First-principles data

| Compound | Space group | Case | Method | Remark | Result | experiment |
|---|---|---|---|---|---|---|
| NaLaP₄O₁₂ | P2₁/c, no. 14 | - | DFT-r2SCAN | - | stiffness coefficient c11 106 GPa; stiffness coefficient c12 26.8 GPa; stiffness coefficient c13 27.6 GPa; stiffness coefficient c22 90.8 GPa; stiffness coefficient c23 14.2 GPa; stiffness coefficient c33 90.1 GPa | - |
| Sr₄Sn₄O₁₁ | Pm, no. 6 | - | r2SCAN + spin-orbit coupling | The undoped crystal's own electrons and holes change the coefficient by 10 μV/K or more up to 10¹⁹ per cm³ at 600 K and up to 10²⁰ at 900 K, and the second set's often at heavier doping and lower temperature too. Those values, of which some even have their sign reversed, hang on the gap, and on giving electrons and holes the same relaxation time. r2SCAN usually makes a gap too narrow. HSE06 gives these bands a gap of 0.64 eV | S_undoped(300 K) with DOS scattering -528 μV K⁻¹; S_undoped(600 K) with DOS scattering -299 μV K⁻¹; S_undoped(900 K) with DOS scattering -222 μV K⁻¹ | - |
| Ca₄PdGe₃ | Pmm2, no. 25 | - | DFT-r2SCAN | - | lightness in the CIE L*a*b* color space 74; CIELAB a* (+ red, − green) -5; b* 2; chroma in the CIE L*a*b* colour space 5 | - |
| KNpH₂F₈ | P1̄, no. 2 | - | r2SCAN+rVV10 | - | separation of the two highest valence bands in the VBM spin channel 0.36 eV; energy distance to the opposite-spin VBM 2.40 eV | - |
| CaTi2O4-type MgCr₂O₄ | - | - | HSEsol | - | cell length a 2.820 Å; b-axis length 9.399 Å; c-axis lattice parameter 9.575 Å | a = 2.851, b = 9.489, c = 9.679 Å (powder, X-ray diffraction, on the paper's own axes) |
| Y2ZrC3 | I4/mmm | - | DFT-HSE06 | - | formation energy from the elements -0.2 eV per atom | - |
| ZrNb2C2 | Immm | - | PET-MAD-S 1.6 (machine-learned potential) | - | bulk modulus B 187 GPa | - |
| Zn₂SnS₄ | I4̄2m, no. 121 | electrons | r2SCAN + spin-orbit coupling | - | Seebeck coefficient at 600 K and a carrier concentration of 1e+18 cm⁻³ -427 μV K⁻¹; Seebeck coefficient at 600 K and a carrier concentration of 1e+19 cm⁻³ -236 μV K⁻¹; Seebeck coefficient at 600 K and a carrier concentration of 1e+20 cm⁻³ -92 μV K⁻¹; Seebeck coefficient at 600 K and a carrier concentration of 1e+21 cm⁻³ -72 μV K⁻¹ | - |
| Ge₃₉Sb₁₉Te₂₂Se₂₀ glass (at.%) | - | - | r2SCAN+rVV10 | a learned potential made the glass | density 5.38 g/cc | - |
| CaCuGe₂O₆ | P2₁/c, no. 14 | at T = 600 K | DFT-r2SCAN | - | median mean free path Λ of thermal energy carriers 9.6 nm; median phonon group velocity (heat-carrying modes) 2.9 km s⁻¹; median relaxation time of heat-carrying phonons 2.9 ps | - |
| C14 Ta₂Ni₃Si | - | (112̄2) face | DFT-r2SCAN | - | surface energy γ 2.7 J m⁻² | - |
| Ru₂CoAl₂ | I4/mmm, no. 139 | - | PBEsol+SOC | - | net magnetic moment μ 0.5 μB per atom | - |